Calculated properties

1. UCr2Rb2O10 in P-1: DFT-r2SCAN elastic stiffness C44 13.5 GPa, elastic stiffness C55 7.6 GPa, elastic stiffness C66 11.8 GPa, elastic stiffness C14 -0.2 GPa, elastic stiffness C15 -0.4 GPa, elastic stiffness C16 -5.0 GPa
2. Zn2CaP2 in P-3m1: PBE0 mean atomic volume 19.2 Å³/atom; vs lab value: volume = 19.31 Å³/atom (diffraction)
3. MgCdGe2As4 in I-4, V on Mg's site: r²SCAN+rVV10 with HSE06 band edges (remark: further charges may be stable) zero-phonon line for hole capture in charge state 0 0.61 eV, Franck-Condon shift d_FC for capture of a hole by a center of charge 0 0.19 eV, ⟨ħω⟩ (h⁺ capture, initial q = 0) 19 meV, HR factor S, lower limit (h⁺ capture, charge state 0) 10.2, classical activation energy for non-radiative capture of a hole by the defect with charge 0 0.23 eV, PL peak position for radiative hole capture by the 0 charge state 0.42 eV
4. AuSc2Si3 in Fmmm: DFT-r2SCAN Sc-3d N(E_F) per eV per Sc atom 0.70, Au-5d N(E_F) per eV per Au atom 0.068, Si-3p N(E_F) per eV per Si atom 0.085
5. UTbCa2O6 in R3: r²SCAN+U average electron effective mass 6.80 mₑ
6. Ra5HO4 in C2/m: DFT-r2SCAN DOS(E_F) (with SOC) 0.27 per eV per atom
7. Hf3Sc2YN6 in C2/m, (010) plane strained biaxially by +1%: DFT-r2SCAN d_max from N to its first coordination shell 2.388 Å, relative change in the (010) interplanar spacing -0.506 %
8. MnTl2GeSe4 in I-42m: r²SCAN+rVV10 germanium electric field gradient (V_zz) -0.36 ×10²¹ V/m², Ge quadrupolar asymmetry parameter η_Q 0.00, absolute value of eQV_zz/h at the germanium nucleus 1.71 MHz, highest Ge NQR frequency 0.285 MHz, selenium electric field gradient (V_zz) 29.4 ×10²¹ V/m², Se quadrupolar asymmetry parameter η_Q 0.07